First-principles data

When Ca1 Fe1 Ni1 P2 (space group I-4m2, no. 119) is calculated with r2SCAN, the highest magnetic moment on any atom is 2.18 Bohr magnetons, the spontaneous magnetization is 0.00 T, the abs((N_↑ − N_↓)/(N_↑ + N_↓)) at E_F is 0.00 % and the magnetic energy difference ΔE = E_other − E_FM (lowest-energy other order) is -78 meV per magnetic atom.
When Co2FeRuS5 (space group C2/m) is calculated with r2SCAN+rVV10, the highest magnetic moment on any atom is 3.31 Bohr magnetons, the spontaneous magnetization is 0.00 T and the magnetic energy difference ΔE = E_other − E_FM (lowest-energy other order) is -74 meV per magnetic atom.
When NbFe2 (space group I4/mmm) is calculated with r2SCAN+rVV10, the highest magnetic moment on any atom is 2.44 Bohr magnetons, the spontaneous magnetization is 1.06 T, the abs((N_↑ − N_↓)/(N_↑ + N_↓)) at E_F is 1 % and the magnetic energy difference ΔE = E_other − E_FM (lowest-energy other order) is 39.1 meV per magnetic atom.
When Cu11V6O26 (space group P-1) is calculated with r2SCAN+U, the highest magnetic moment on any atom is 0.71 Bohr magnetons, the spontaneous magnetization is 0.00 T and the magnetic energy difference ΔE = E_other − E_FM (lowest-energy other order) is -9 meV per magnetic atom.
We ran r2SCAN on Fe1 Pd14 Ti5 (space group P4/m, no. 83) and found that its highest magnetic moment on any atom is 2.86 Bohr magnetons, its spontaneous magnetization is 0.05 T, its abs((N_↑ − N_↓)/(N_↑ + N_↓)) at E_F is 85 % and its magnetic energy difference ΔE = E_other − E_FM (lowest-energy other order) is 7 meV per magnetic atom.
When Fe4 Sc1 Si2 (space group Pnnm, no. 58) is calculated with r2SCAN, the highest magnetic moment on any atom is 2.43 Bohr magnetons, the spontaneous magnetization is 0.00 T, the abs((N_↑ − N_↓)/(N_↑ + N_↓)) at E_F is 0.00 % and the magnetic energy difference ΔE = E_other − E_FM (lowest-energy other order) is -7 meV per magnetic atom.
We ran r2SCAN on Fe6 Ge1 S2 Te6 (space group C222, no. 21) (remark: the magnetic order is undecided) and found that its highest magnetic moment on any atom is 3.06 Bohr magnetons and its spontaneous magnetization is 0.00 T.
We ran r2SCAN on iron(IV) fluoride (FeF4) (space group P21/c, no. 14) and found that its highest magnetic moment on any atom is 3.00 Bohr magnetons, its spontaneous magnetization is 0.00 T and its magnetic energy difference ΔE = E_other − E_FM (lowest-energy other order) is -24 meV per magnetic atom.
We ran r2SCAN on NiPd (space group P4/mmm) and found that its highest magnetic moment on any atom is 0.92 Bohr magnetons, its spontaneous magnetization is 0.46 T, its abs((N_↑ − N_↓)/(N_↑ + N_↓)) at E_F is 69 % and its magnetic energy difference ΔE = E_other − E_FM (lowest-energy other order) is 5 meV per magnetic atom.
We ran r2SCAN on Ga3 Sb3 Ti10 (space group Fmm2, no. 42) and found that its highest magnetic moment on any atom is 0.38 Bohr magnetons, its spontaneous magnetization is 0.00 T, its abs((N_↑ − N_↓)/(N_↑ + N_↓)) at E_F is 0.00 % and its magnetic energy difference ΔE = E_other − E_FM (lowest-energy other order) is -11 meV per magnetic atom.
When La7Ti4OsO21 (space group P-3c1) is calculated with r2SCAN+U, the highest magnetic moment on any atom is 1.34 Bohr magnetons, the spontaneous magnetization is 0.00 T and the magnetic energy difference ΔE = E_other − E_FM (lowest-energy other order) is -24 meV per magnetic atom.
We ran r2SCAN+U on ZnNi3O4 (space group Pm-3m) and found that its highest magnetic moment on any atom is 1.66 Bohr magnetons, its spontaneous magnetization is 0.00 T and its magnetic energy difference ΔE = E_other − E_FM (lowest-energy other order) is -110.8 meV per magnetic atom.
We ran r2SCAN on Co1 Ni5 S8 (space group F-43m, no. 216) and found that its highest magnetic moment on any atom is 1.81 Bohr magnetons, its spontaneous magnetization is 0.03 T, its abs((N_↑ − N_↓)/(N_↑ + N_↓)) at E_F is 52 % and its magnetic energy difference ΔE = E_other − E_FM (lowest-energy other order) is 40 meV per magnetic atom.
We ran PBEsol on Al5 Co1 Mn1 (space group P4/mmm, no. 123) and found that its highest magnetic moment on any atom is 2.69 Bohr magnetons, its spontaneous magnetization is 0.33 T, its abs((N_↑ − N_↓)/(N_↑ + N_↓)) at E_F is 27 % and its magnetic energy difference ΔE = E_other − E_FM (lowest-energy other order) is 30 meV per magnetic atom.
When Ge2 Ta1 V1 (space group Pnnm, no. 58) is calculated with r2SCAN, the highest magnetic moment on any atom is 0.86 Bohr magnetons, the spontaneous magnetization is 0.08 T and the abs((N_↑ − N_↓)/(N_↑ + N_↓)) at E_F is 13 %.
We ran r2SCAN+rVV10 on Ca2 In1 S3 (space group P-3m1, no. 164) and found that its highest magnetic moment on any atom is 0.21 Bohr magnetons, its spontaneous magnetization is 0.00 T, its abs((N_↑ − N_↓)/(N_↑ + N_↓)) at E_F is 0.00 % and its magnetic energy difference ΔE = E_other − E_FM (lowest-energy other order) is -5 meV per magnetic atom.
We ran r2SCAN+rVV10 on La2 N2 S2 Si1 (space group C2221, no. 20) (remark: the magnetic order is undecided) and found that its highest magnetic moment on any atom is 0.09 Bohr magnetons, its spontaneous magnetization is 0.02 T and its abs((N_↑ − N_↓)/(N_↑ + N_↓)) at E_F is 38 %.
We ran r2SCAN on N4 Ti1 V3 (space group P63/mmc, no. 194) (remark: the magnetic order is undecided) and found that its highest magnetic moment on any atom is 0.30 Bohr magnetons, its spontaneous magnetization is 0.11 T, its abs((N_↑ − N_↓)/(N_↑ + N_↓)) at E_F is 48 % and its magnetic energy difference ΔE = E_other − E_FM (lowest-energy other order) is 1 meV per magnetic atom.
As measured, NiTa2O6 (P42/mnm) has an ordered moment of 1.6 μB (for Ni, 1.5 K, neutron powder diffraction). When trirutile nickel tantalate is calculated with r2SCAN+U, the highest magnetic moment on any atom is 1.71 Bohr magnetons, the spontaneous magnetization is 0.00 T and the magnetic energy difference ΔE = E_other − E_FM (lowest-energy other order) is -4 meV per magnetic atom.
When Fe3 Zn1 (space group Cmmm, no. 65) is calculated with r2SCAN (remark: the magnetic order is undecided), the highest magnetic moment on any atom is 2.82 Bohr magnetons, the spontaneous magnetization is 0.00 T, the abs((N_↑ − N_↓)/(N_↑ + N_↓)) at E_F is 0.00 % and the magnetic energy difference ΔE = E_other − E_FM (lowest-energy other order) is -2 meV per magnetic atom.
When O4 Se1 Sn2 (space group P-3m1, no. 164) is calculated with r2SCAN+rVV10 (remark: the magnetic order is undecided), the highest magnetic moment on any atom is 0.37 Bohr magnetons, the spontaneous magnetization is 0.05 T, the abs((N_↑ − N_↓)/(N_↑ + N_↓)) at E_F is 52 % and the magnetic energy difference ΔE = E_other − E_FM (lowest-energy other order) is 0.0 meV per magnetic atom.
When TiCr3Ge2C2 (space group P3m1) is calculated with r2SCAN (remark: the magnetic order is undecided), the highest magnetic moment on any atom is 2.05 Bohr magnetons, the spontaneous magnetization is 0.21 T, the abs((N_↑ − N_↓)/(N_↑ + N_↓)) at E_F is 7 % and the magnetic energy difference ΔE = E_other − E_FM (lowest-energy other order) is -55 meV per magnetic atom.
Measurements on Fe3B (tetragonal, I-4) find a saturation magnetisation of 1.62 T (298 K). We ran r2SCAN on triiron boride (Fe3B) (space group P42/n, no. 86) and found that its highest magnetic moment on any atom is 2.67 Bohr magnetons, its spontaneous magnetization is 2.14 T, its abs((N_↑ − N_↓)/(N_↑ + N_↓)) at E_F is 25 % and its magnetic energy difference ΔE = E_other − E_FM (lowest-energy other order) is 162 meV per magnetic atom.
When NaNdFeWO6 (space group P21) is calculated with r2SCAN+U (remark: 4f moments left out), the highest magnetic moment on any atom is 3.42 Bohr magnetons, the spontaneous magnetization is 0.00 T and the magnetic energy difference ΔE = E_other − E_FM (lowest-energy other order) is -5 meV per magnetic atom.
When Hf2 Ni1 O6 Sr1 (space group P21/m, no. 11) is calculated with r2SCAN+U, the highest magnetic moment on any atom is 1.65 Bohr magnetons, the spontaneous magnetization is 0.00 T and the magnetic energy difference ΔE = E_other − E_FM (lowest-energy other order) is -99 meV per magnetic atom.
We ran r2SCAN on Ag1 Co3 O12 Ru4 (space group Im-3, no. 204) and found that its highest magnetic moment on any atom is 1.81 Bohr magnetons, its spontaneous magnetization is 0.00 T and its abs((N_↑ − N_↓)/(N_↑ + N_↓)) at E_F is 99 %.
When In1 Sc1 Y1 (space group P63/mmc, no. 194) is calculated with r2SCAN+rVV10 (remark: the magnetic order is undecided), the highest magnetic moment on any atom is 0.52 Bohr magnetons, the spontaneous magnetization is 0.00 T, the abs((N_↑ − N_↓)/(N_↑ + N_↓)) at E_F is 0.00 % and the magnetic energy difference ΔE = E_other − E_FM (lowest-energy other order) is -2 meV per magnetic atom.
We ran r2SCAN+U on Ba2 Ni1 O3 (space group Immm, no. 71) and found that its highest magnetic moment on any atom is 1.55 Bohr magnetons, its spontaneous magnetization is 0.00 T and its magnetic energy difference ΔE = E_other − E_FM (lowest-energy other order) is -95 meV per magnetic atom.
We ran r2SCAN on Gd2BiO2 (space group I4/mmm) and found that its highest magnetic moment on any atom is 6.85 Bohr magnetons, its spontaneous magnetization is 0.00 T, its abs((N_↑ − N_↓)/(N_↑ + N_↓)) at E_F is 0.00 % and its magnetic energy difference ΔE = E_other − E_FM (lowest-energy other order) is -8 meV per magnetic atom.
We ran r2SCAN+rVV10 on vanadium monotelluride (VTe) (space group P4/nmm, no. 129) and found that its highest magnetic moment on any atom is 1.75 Bohr magnetons and its spontaneous magnetization is 0.00 T.
When BaY2CoO5 (space group Imm2) is calculated with r2SCAN+U, the highest magnetic moment on any atom is 2.44 Bohr magnetons, the spontaneous magnetization is 0.00 T and the magnetic energy difference ΔE = E_other − E_FM (lowest-energy other order) is -58.7 meV per magnetic atom.
When O20 Tc3 Ti7 (space group I41md, no. 109) is calculated with r2SCAN+U, the highest magnetic moment on any atom is 1.61 Bohr magnetons and the spontaneous magnetization is 0.11 T.